Simulation summary

Compound & Space group & System & observed & Functional & Remark & Result \\
\hline
Zn₃PI₂Br & Pm, No. 6 & - & - & G0W0@r2SCAN & - & calculated E_g^QP (G₀W₀) 3.11 eV \\
Sr2AuGe2 & C2/m & - & - & r²SCAN & - & mean Bader basin volume V_Bader of Sr 20.3 Å^3; mean Bader basin volume V_Bader of Au 30.7 Å^3; mean Bader basin volume V_Bader of Ge 30.9 Å^3 \\
Ti4Cu2N & Fd-3m & - & - & r²SCAN & - & saturation magnetization 0.29 T; electron spin polarisation at ε_F -1 % \\
Sr2ZnIn8 & P4/mmm & - & - & r²SCAN & - & Sr 4d partial density of states at the Fermi level per eV per Sr atom 0.46; Zn 3d partial density of states at the Fermi level per eV per Zn atom 0.014; In 5s partial density of states at the Fermi level per eV per In atom 0.10; In 5p partial density of states at the Fermi level per eV per In atom 0.37 \\
KInGe₂O₆ & C2/c, No. 15 & - & - & r²SCAN & - & Ge 4s electron count per atom (filled states) 0.5; DOS-weighted average of E − E_VBM over occupied Ge 4s states -7.01 eV; Ge 4p electron count per atom (filled states) 1.0; DOS-weighted average of E − E_VBM over occupied Ge 4p states -3.73 eV; O 2p electron count per atom (filled states) 5.0; DOS-weighted average of E − E_VBM over occupied O 2p states -1.95 eV \\
LaZn₂In & - & film, in (001) orientation,, about 8 Å thick (on the ordered crystal's own axes), with Sn for the outermost In & - & HSE06 & - & WF 3.31 eV \\
BaYMg4 & F-43m & - & - & r²SCAN & - & free-carrier plasma energy without interband screening 3.26 eV; position of the lowest plasmon resonance 9.85 eV; plasmonic FOM (−Re ε/Im ε) at 633 nm 0.65; absorptance averaged over the solar spectrum in the opaque limit 35 %; luminous transmittance T_lum for a 10 nm thin film 41 %; average imaginary part of the interband relative permittivity (800–2500 nm) 45 \\
GdSAt & Pmmn & - & - & r2SCAN+rVV10 & - & calculated band gap E_g 2.37 eV \\
Pb₄SnS₃Se₂ & Imm2, No. 44 & neutral lead-on-selenium antisite (next to 6 Pb), 30-atom cell, from the pure elements & - & r2SCAN+rVV10 & - & defect formation energy 3.17 eV \\
Fe₃Ni₂ & Immm, No. 71 & (001) facet, terminated by Fe over Ni, Fe and Ni & - & r²SCAN & - & average surface stress (f_xx + f_yy)/2 (positive in tension) -1.7 N/m \\
C₁₄H₁₂Co₃N₂O₁₂ & P1̄, No. 2 & - & - & HSE06 & - & calculated band gap E_g 3.50 eV \\
Tl2SnTeSe & P21/m & - & - & r2SCAN+rVV10 & - & calculated E_g (with SOC) 0.00 eV \\
CdHg₆Te₇ & R3m, No. 160 & - & - & PET-MAD-S 1.6 (machine-learned potential) & without LO-TO splitting & maximum zone-center phonon frequency (no LO-TO splitting) 146 1/cm \\
Ta₅Ga₂C₃ & R3̄m, No. 166 & - & - & r²SCAN & - & Fermi-level density of states 0.20 per eV per atom \\
ordered Ba₀.₂Sr₀.₈H₂ & R3̄m, No. 166 & - & - & HSE06 & - & calculated smallest direct gap 3.33 eV; calculated E_g (with SOC) 1.78 eV \\
Cu₃TaTe₂Se₂ & Cmm2, No. 35 & - & - & r2SCAN+rVV10 & - & Te 5p electron count per atom (filled states) 4.4; DOS-weighted average of E − E_VBM over occupied Te 5p states -3.00 eV; Se 4p electron count per atom (filled states) 4.6; DOS-weighted average of E − E_VBM over occupied Se 4p states -3.64 eV \\
Pd8AuSn2 & C2/m & (001) surface, 12.1 Å film & - & GGA-PBEsol & - & surface energy per unit area 1.51 J/m^2 \\
Hg₃(BH₄)₂Te₂ & C2, No. 5 & - & - & HSE06 with spin-orbit coupling & - & calculated band gap E_g 3.12 eV \\
CdTe (cadmium telluride) & P4/nmm, No. 129 & - & CdTe (zincblende, F-43m): formation enthalpy = -22.1 kcal/mol, or -0.479 eV/atom & r2SCAN+rVV10 & - & ΔH_f -0.41 eV/atom \\
Zr3TiN2 & Amm2 & - & - & PET-MAD-S 1.6 (machine-learned potential) & - & ΔH_f -1.41 eV/atom \\
FrLiCu2Cl4 & I222 & - & - & r2SCAN+rVV10 & - & electron effective mass along a 0.49 m₀; electron effective mass along the b axis 0.57 m₀; m_e* along c 0.77 m₀ \\
AgP₁₅ & P1̄, No. 2 & oxygen incorporated on the phosphorus sublattice, site 2i at 0.37 0.55 0.63, in the growth that favours it most & - & r2SCAN+rVV10 with HSE06 band edges & - & E_f(q = +1, E_F = E_VBM) 0.54 eV; E_f(q = 0, E_F = E_VBM) 1.77 eV; E_f(q = -1, E_F = E_VBM) 2.73 eV \\
C17H8Br2O3 & C2/c & - & - & r2SCAN+rVV10 & - & E_above_hull 304 meV/atom; cohesive energy E_c 5.46 eV/atom; crystallographic density D_x 2.05 g/cm3 \\
RhPdAl₂ & P4/mmm, No. 123 & - & - & r²SCAN & - & shear modulus 72.0 GPa; elastic modulus 192 GPa; Poisson ratio 0.33; crystallographic density D_x 7.96 g/cm3; inverse volume compressibility 189 GPa; universal anisotropy factor A_U 1.9 \\
MgP₂ & P4₃2₁2, No. 96 & - & - & r²SCAN & - & highest polar LO phonon frequency 466 1/cm \\
half-Heusler ZrNiSn & F-43m & - & Debye temperature = 398 K (from elastic constants, speeds of sound) & r²SCAN & - & K/G 1.63; longitudinal wave speed c_L 5.54 km/s; transverse wave speed c_T 3.22 km/s; average elastic wave velocity v_m 3.57 km/s; Debye temperature (Θ_D) 398 K; theoretical minimum κ_L 0.93 W/m·K \\
BaFeTe₃ & C2, No. 5 & - & - & r²SCAN & - & atomic volume 33.5 Å³/atom \\
BaSrLiRuO₆ & F4̄3m, No. 216 & - & - & MACE-MPA-0 (machine-learned potential) & - & minimum optical phonon frequency ω_min at the Γ point (imaginary modes negative) -59.79 1/cm \\
C₁₆H₁₅F₆N₂P & P1̄, No. 2 & - & - & r2SCAN+rVV10 & - & nearest-neighbour C–H distance 1.07 Å; nearest-neighbour C–N distance 1.33 Å; C–C nearest-neighbor distance 1.36 Å; nearest-neighbour P–F distance 1.61 Å \\
MgHCl & P6₃/mmc, No. 194 & +2.25% biaxial strain in the (11-20) plane & - & GGA-PBEsol & - & CBM effective mass 0.40 m₀ \\
RbAgB2Cl8 & R-3 & - & - & r2SCAN+rVV10 & - & CBM effective mass 1.20 m₀ \\
GaSiS₃ & P3̄1m, No. 162 & - & - & r2SCAN+rVV10 & - & per-axis rms displacement of Ga atoms from equilibrium at 0 K 0.048 Å; per-axis rms displacement of Si atoms from equilibrium at 0 K 0.048 Å; per-axis rms displacement of S atoms from equilibrium at 0 K 0.051 Å \\